DFT results

tetragonal Ag2Ni5 (I4/mmm)
functional: PBEsol
lowest ω_opt(Γ) (< 0 if imaginary): 72.17 cm-1

rhombohedral BaSe (R3m)
functional: HSE06
calculated smallest valence-to-conduction band separation at the same k-point: 3.22 eV
calculated electronic band gap E_g with SOC included: 2.81 eV
lab value: BaSe (NaCl type, Fm-3m): band gap = 3.42 eV (single crystal, 2 K, indirect, X conduction band to Γ valence band); BaSe (phase not stated): smallest direct gap = 3.66 eV (2 K, at X)

monoclinic Pd2Pt8Rh (C2/m)
functional: r2SCAN
net spin moment: 0.42 μB per atom

amorphous Ge14Te50Se36
functional: r2SCAN+rVV10
remark: a learned potential made the glass; the alloy has partly unmixed
harmonic vibrational heat capacity per unit mass at 500 K: 0.240 J g⁻¹ K⁻¹
harmonic vibrational heat capacity per unit mass at 600 K: 0.241 J g⁻¹ K⁻¹

P-4m2 CdZnTe2(100) [zincblende (110)] on P63/mmc BaAgSb(10-10)
functional: r2SCAN+rVV10
ideal work of separation: 0.45 J m-2
minimum interfacial distance: 2.67 Å
interface dipole potential: 0.61 eV

orthorhombic AgCuGeHgSe4 (Ama2)
functional: PET-OMat-S (machine-learned potential)
V/N: 26.0 Å³ per atom

Au14SbAs (Amm2)
functional: r2SCAN
average Bader charge of Au: -0.05 e
average Bader charge of Sb: 0.64 e
average Bader charge of As: 0.07 e

tetragonal CrIr5P (P4/mmm)
functional: r2SCAN
reflectance dip wavelength: 520 nm
reflectivity at the dip: 54 %

tetragonal O5Sr4Zn (I4/mmm)
functional: r2SCAN
lowest ω_opt(Γ) (< 0 if imaginary): -238.2 cm-1
average ε_∞: 3.842
orientationally averaged refractive index in the long-wavelength limit: 1.960
birefringence (n_e − n_o): 0.009

BSe (R-3m), at 600 K
functional: r2SCAN+rVV10
phonon frequency below which 50% of the heat is carried: 126 cm-1
phonon frequency below which 90% of the heat is carried: 205 cm-1

SrPo (Fm-3m)
functional: r2SCAN
V/N: 40.3 Å³ per atom
lab value: volume = 39.23 Å³/atom (diffraction)

tetragonal N3Na3U (I4/mcm)
functional: r2SCAN
V/N: 14.7 Å³ per atom

glassy 48.9SiO2–23.7Nb2O5–20.1Ta2O5–7.2PbO (mol%)
functional: r2SCAN+rVV10
remark: a learned potential made the glass
mean Born charge of Nb: 5.59 e
mean Born charge of O: -2.21 e
mean Born charge of Pb: 3.07 e
mean Born charge of Si: 3.89 e
mean Born charge of Ta: 5.81 e

orthorhombic SSe3SnZr (Pmn2_1)
functional: r2SCAN+rVV10
calculated smallest valence-to-conduction band separation at the same k-point: 0.53 eV
calculated electronic band gap E_g with SOC included: 0.00 eV

orthorhombic AuIrZn2 (Cmmm)
functional: r2SCAN
remark: metallic, and in good metals electrons carry most of the heat
K/μ: 2.98
longitudinal sound velocity: 4.22 km/s
sound velocity v_T (shear mode): 2.03 km/s
Debye-averaged speed of sound: 2.28 km/s
Debye temperature θ_D: 279 K
minimum lattice contribution to the thermal conductivity: 0.78 W/(m·K)

matlockite-type BaClF (P4/nmm), at a temperature of 600 K
functional: r2SCAN
κ_L,a: 1.6 W/(m·K)
lattice contribution to the b-axis thermal conductivity: 1.6 W/(m·K)
c-axis lattice thermal conductivity: 1.1 W/(m·K)

cubic O8SnSr6 (Fm-3m)
functional: r2SCAN
mean force-constant self-term for Sr: 125 N/m
mean force-constant self-term for Sn: 344 N/m
mean force-constant self-term for O: 119 N/m

Nb2Fe3Sn (P63/mmc)
functional: r2SCAN
incompressibility: 157 GPa

PbO(100) (Pbcm)/KLaTe2(0001) (R-3m) interface
functional: r2SCAN+rVV10
ideal work of separation: 0.19 J m-2
minimum interfacial distance: 3.47 Å
interface dipole potential: 0.55 eV

monoclinic As3GeS2Y6 (C2/m)
functional: r2SCAN
mean Bader atomic volume of yttrium: 15.6 Å3
mean Bader atomic volume of germanium: 33.9 Å3
mean Bader atomic volume of arsenic: 32.9 Å3
mean Bader atomic volume of sulfur: 29.2 Å3

monoclinic Ge2SbSe3 (P2_1/m)
functional: r2SCAN+rVV10
d_NN(Ge–Se): 2.45 Å
d_NN(Sb–Se): 2.62 Å

InAsO4 (C2221)
functional: SevenNet-l3i5+D3(BJ) (machine-learned potential)
incompressibility: 20 GPa

LaAgSn (P63/mmc)
functional: r2SCAN
small-sphere absorption in water over the 400–700 nm range: 18 μm²/μm³
small-sphere absorption in water over the 700–1350 nm range: 4.7 μm²/μm³

Pm-3m CoGa(110) on Fm-3m K2Se(110)
functional: r2SCAN+rVV10
minimum interfacial distance: 2.51 Å
interface dipole potential: 2.01 eV